Values from experiment

Researchers measured ZnIn2Te4 (defect chalcopyrite, I-4, 14 atoms per cell, 298 K) and found that its volume of the conventional unit cell is 455.5 Å³.

Researchers measured HoBe13 (NaZn13 type, Fm-3c, 112 atoms per cell) and found that its volume of the conventional unit cell is 1067 Å³.

When SmFeO3 (orthorhombic perovskite, Pnma, 20 atoms per cell, 300 K, Pbnm setting, powder XRD) is measured, the volume of the conventional unit cell is 232.9 Å³.

When NdAuSn (CaIn2 type, P63/mmc, Z = 2, X-ray powder diffraction) is measured, the volume of the conventional unit cell is 145.2 Å³.

Researchers measured Ca4Mn3(BO3)3(CO3)O3 (gaudefroyite, P63, Z = 2) and found that its volume of the conventional unit cell is 573.1 Å³.

Researchers measured RbPH3O4F (Pna21, Z = 4, diffraction) and found that its volume of the conventional unit cell is 499.8 Å³.

When Ni3Se2 (R32, hexagonal axes, Z = 3, diffraction) is measured, the volume of the conventional unit cell is 228.3 Å³.

When BaMnCO3F2 (P63/m, 16 atoms per cell, diffraction) is measured, the volume of the conventional unit cell is 207.3 Å³.

Researchers measured Co3W (P63/mmc, Z = 2, diffraction) and found that its volume of the conventional unit cell is 93.53 Å³.

Researchers measured SiH12C4O4 (I41/a, 84 atoms per cell, diffraction) and found that its volume of the conventional unit cell is 795.2 Å³.

Researchers measured PbBi6Te10 (trigonal, R-3m, hexagonal axes, 51 atoms per cell) and found that its volume of the conventional unit cell is 1724 Å³.

When CdI2 (C27, P63mc, Z = 2) is measured, the volume of the conventional unit cell is 214.3 Å³.

When FeSeCl7 (P1, Z = 2, diffraction) is measured, the volume of the conventional unit cell is 500.8 Å³.

When Au2AlZr3 (Ti2Ni type, Fd-3m, 96 atoms per cell, sample almost single phase, X-ray powder diffraction) is measured, the volume of the conventional unit cell is 1847 Å³.

Researchers measured GdMn2 (Fd-3m, Z = 8, powder, energy-dispersive XRD at zero pressure) and found that its volume of the conventional unit cell is 464.6 Å³.

Researchers measured Tl4CdI6 (P4/mnc, 22 atoms per cell, 293 K, diffraction) and found that its volume of the conventional unit cell is 817.5 Å³.

Researchers measured MnAl2O4 (spinel, Fd-3m, 56 atoms per cell) and found that its volume of the conventional unit cell is 565.4 Å³.

When LuBr3 (FeCl3 type, R-3, hexagonal axes, 24 atoms per cell) is measured, the volume of the conventional unit cell is 799.4 Å³.

When HgI2 (red, P42/nmc, 6 atoms per cell) is measured, the volume of the conventional unit cell is 234.1 Å³.

When Rb2CuH4Cl4O2 (P42/mnm, 26 atoms per cell, diffraction) is measured, the volume of the conventional unit cell is 463.2 Å³.

Researchers measured CoH8SO8 (P21/c, Z = 4, diffraction) and found that its volume of the conventional unit cell is 639 Å³.

Researchers measured C5H16PO5N (P-1, Z = 2, 193 K, diffraction) and found that its volume of the conventional unit cell is 473.7 Å³.

When Ag2N11H3 (P21/c, 64 atoms per cell, 220 K, diffraction) is measured, the volume of the conventional unit cell is 772 Å³.

Researchers measured C11H10N2 (P-1, 46 atoms per cell, 150 K, diffraction) and found that its volume of the conventional unit cell is 451.4 Å³.

When LuCd3 (Cmcm, 16 atoms per cell, diffraction) is measured, the volume of the conventional unit cell is 358.3 Å³.

Researchers measured Cu3B7O13I (cubic boracite, F-43c, 192 atoms per cell, X-ray diffraction) and found that its volume of the conventional unit cell is 1737 Å³.

Researchers measured Cs3VCO8 (Cm, 26 atoms per cell, 296 K, diffraction) and found that its volume of the conventional unit cell is 491.7 Å³.

When Ho5Re2O12 (C2/m, 38 atoms per cell, diffraction) is measured, the volume of the conventional unit cell is 496.8 Å³.

When SrH2C2O4 (P212121, Z = 4, 100 K, diffraction) is measured, the volume of the conventional unit cell is 430.5 Å³.

When LiBr (NaCl structure, Fm-3m, Z = 4, 299 K) is measured, the volume of the conventional unit cell is 166.5 Å³.

When ZrSe2 (CdI2 type, P-3m1, Z = 1) is measured, the volume of the conventional unit cell is 75.71 Å³.

Researchers measured ZrCo2Zn20 (Fd-3m, 184 atoms per cell, powder X-ray diffraction) and found that its volume of the conventional unit cell is 2693 Å³.